DFT results

Q: What does HSE give for clinosafflorite (cobalt diarsenide)?
A: The calculated smallest direct gap is 0.362 eV.
Measurements on it find a band gap of 0.35 eV (thermal gap, approximate).

Q: What does r²SCAN give for tetragonal SrMg$_{4}$Au$_{2}$ (P4$_{2}$/mnm, no. 136)?
A: The permittivity at 633 nm (ε1) is -19 and the permittivity at 633 nm (ε2) is 16.

Q: What does HISS give for tetragonal HfAlC$_{2}$ (P4/mmm, no. 123)?
A: The calculated band gap is 0.0 eV.

Task: estimate the r2SCAN shifted to the HSE06 gap + spin-orbit coupling result for orthorhombic Sr$_{2}$MgBi$_{2}$ (Cmc2$_{1}$, no. 36).
Answer: refractive index at long wavelengths 3.37, electronic permittivity 11.3, refractive index at 589 nm 4.13, birefringence at long wavelengths 0.027, birefringence at 589 nm 0.096 and onset of direct absorption at 1 per μm 0.74 eV

Task: estimate the r2SCAN+rVV10 result for rhombohedral ordered Ba$_{0.5}$Sr$_{0.5}$S (R-3m, no. 166).
Answer: quadrupole coupling size (Sr) 7.99 MHz, highest NQR line (Sr) 1.33 MHz, field gradient Vzz (S) -0.096 ×10²¹ V/m², field gradient's asymmetry (S) 0.00, quadrupole coupling size (S) 0.161 MHz and highest NQR line (S) 0.080 MHz

Task: estimate the r2SCAN+rVV10 with HSE06 band edges result for V$_\text{Al}$ in chalcopyrite silver aluminum telluride.
Answer: transition level above valence band (0/-1) 0.41 eV, transition level below conduction band (0/-1) 1.71 eV, transition level above valence band (-1/-2) 0.88 eV, transition level below conduction band (-1/-2) 1.24 eV, transition level above valence band (-2/-3) 1.33 eV and transition level below conduction band (-2/-3) 0.79 eV

Q: What does r2SCAN+rVV10 give for monoclinic ordered Ba$_{3}$As$_{1.5}$P$_{0.5}$ (P2$_{1}$/c, no. 14)?
A: The shear modulus is 6.5 GPa, the Young's modulus is 18.2 GPa, the Poisson ratio is 0.39, the density is 4.49 g/cm³, the hydrostatic bulk modulus is 26.7 GPa and the universal anisotropy index is 11.

Task: estimate the r²SCAN result for Sr3Sc(BO3)3 (R-3).
Answer: shear modulus 48.4 GPa, Young's modulus 123 GPa, Poisson ratio 0.27, density 4.13 g/cm³, hydrostatic bulk modulus 86.9 GPa and universal anisotropy index 0.39

Task: estimate the r2SCAN+rVV10 result for trigonal Nb$_{3}$SBr$_{3}$Cl$_{4}$ (P3m1, no. 156).
Answer: energy above hull 19 meV/atom, cohesive energy 4.45 eV/atom and density 4.47 g/cm³

Q: What does r²SCAN give for tetragonal SrFe$_{2}$P$_{2}$ (I4/mmm, no. 139)?
A: The net magnetic moment is 0.0 μB per atom.

Q: What does r²SCAN give for MgZr6Al (Amm2)?
A: The density is 5.739 g/cm³, the mean distance to the nearest neighbour is 3.079 Å, the lattice constant a is 8.856 Å, the lattice constant b is 6.249 Å and the lattice constant c is 18.78 Å.

Q: What does a dielectric-dependent hybrid + spin-orbit coupling give for Ba0.5Pb0.5TiO3/K0.5Ag0.5NbO3 on K0.5Ag0.5NbO3(001) (remark: this method failed a lab check: barrier for electrons)?
A: The electron barrier from the first layer into the second is -0.376 eV.

Task: estimate the PET-OMat-S (machine-learned potential) result for cubic FeIr$_{3}$Ga$_{4}$ (Im-3m, no. 229).
Answer: bulk modulus 207 GPa

Task: estimate the r²SCAN result for ErPdGa2 (Cmcm).
Answer: bulk modulus 112 GPa

Q: What does r²SCAN give for tetragonal RhIr$_{2}$ (P4/mmm, no. 123)?
A: The states at the Fermi level is 0.98 per eV per atom.

Q: What does r²SCAN give for orthorhombic silver thioarsenate (Pmn2$_{1}$, no. 31)?
A: The shear modulus is 12.1 GPa, the Young's modulus is 33.5 GPa, the Poisson ratio is 0.38, the density is 4.84 g/cm³, the hydrostatic bulk modulus is 44.9 GPa and the universal anisotropy index is 0.40.

Task: estimate the r²SCAN result for monoclinic Bi$_{3}$ScMo$_{2}$O$_{12}$ (C2/c, no. 15).
Answer: hole mass (at 5° from the normal to the ab plane) 1.2 m_e, hole mass (at 5° from a) 2.6 m_e and hole mass (along b) 7.5 m_e

Q: What does GGA-PBEsol give for Pd2AuCu (P4/mmm)?
A: The formation energy is -0.1 eV per atom.

Task: estimate the GGA-PBEsol result for Ca4P2ClI (R-3m).
Answer: calculated smallest direct gap 1.709 eV

Q: What does r2SCAN+rVV10 give for monoclinic Hf$_{2}$IrSi$_{2}$ (C2/m, no. 12) (pressure: 8 GPa)?
A: The density of states within about 0.2 eV of the Fermi level is 0.414 states/eV per atom.

Q: What does G₀W₀@r2SCAN give for spinel germanium nitride (start: r²SCAN)?
A: The least direct gap by G0W0 from r2SCAN is 3.72 eV and the excess of the least direct gap over the band gap by G0W0 from r2SCAN is 0.07 eV.

Q: What does r2SCAN + spin-orbit coupling give for Cu2ZnMnS4 (I-42m)?
A: The orbital moments (spins along c, Cu) is 0.028 μB and the orbital moments (spins along a, Cu) is 0.030 μB.

Q: What does SevenNet-0 (machine-learned potential) give for monoclinic ordered AlSb$_{0.6}$As$_{0.4}$ (Cm, no. 8) (ε$_{biax}$ = +1.5% in the (001) plane)?
A: The lowest optical phonon at the zone centre (negative if imaginary) is 64.80 cm⁻¹.

Task: estimate the DFT-LDA result for Heusler Co$_{2}$FeSi (+3% [111] uniaxial strain).
Answer: density of states within about 0.2 eV of the Fermi level 1.349 states/eV per atom, mean Fermi velocity 1.995 10⁵ m/s, spin polarisation near the Fermi level -69.86 %, largest spin moment on one atom 2.523 μB, magnetocrystalline anisotropy (positive for an easy axis) 0.015 meV/atom and magnetocrystalline anisotropy per volume (positive for an easy axis) 0.222 MJ/m³
As measured, unstrained Co2FeSi (L2_1 full Heusler, Fm-3m) has an ordered moment of 2.6 μB (for Fe, 300 K, XMCD at L2).

Q: What does HISS give for SC16 gallium arsenide (ε$_{biax}$ = +2.25% in the (111) plane)?
A: The volume is 21 Å³ per atom.
Measurements on unstrained GaAs (F-43m) find a volume of 22.59 Å³/atom (diffraction).

Task: estimate the r2SCAN + spin-orbit coupling result for rhombohedral CuMnSeS (R3m, no. 160).
Answer: orbital moments (spins along b, Cu) 0.006 μB

Task: estimate the r²SCAN result for triclinic LiLa$_{2}$VO$_{6}$ (P-1, no. 2).
Answer: rms displacement at 298 K (V, a) 0.075 Å, rms displacement at 298 K (V, b) 0.075 Å, rms displacement at 298 K (V, c) 0.073 Å, rms displacement at 298 K (O, a) 0.093 Å, rms displacement at 298 K (O, b) 0.093 Å and rms displacement at 298 K (O, c) 0.094 Å

Task: estimate the r²SCAN result for chalcopyrite CdGeP2 (I-42d).
Answer: field gradient Vzz (Cd) 5.18 ×10²¹ V/m², field gradient's asymmetry (Cd) 0.00, field gradient Vzz (Ge) 0.093 ×10²¹ V/m², field gradient's asymmetry (Ge) 0.00, quadrupole coupling size (Ge) 0.439 MHz and highest NQR line (Ge) 0.073 MHz

Task: estimate the GGA-PBEsol result for monoclinic RbKS$_{5}$ (Cm, no. 8) (pressure: 4.5 GPa).
Answer: lowest optical phonon at the zone centre (negative if imaginary) 57.04 cm⁻¹

Q: What does r²SCAN give for RuAuZn2 (P4/mmm)?
A: The volume is 14 Å³ per atom.

Task: estimate the r2SCAN+rVV10 result for a (111) slab of cubic Sc$_{3}$TiO (Pm-3m, no. 221).
Answer: surface energy 1.6 J/m²

Q: What does r2SCAN+D3(BJ) give for monoclinic SnV$_{2}$S$_{6}$ (C2/m, no. 12) (alternating spin-up and spin-down (010) planes)?
A: The density is 3.861 g/cm³ and the mean distance to the nearest neighbour is 2.387 Å.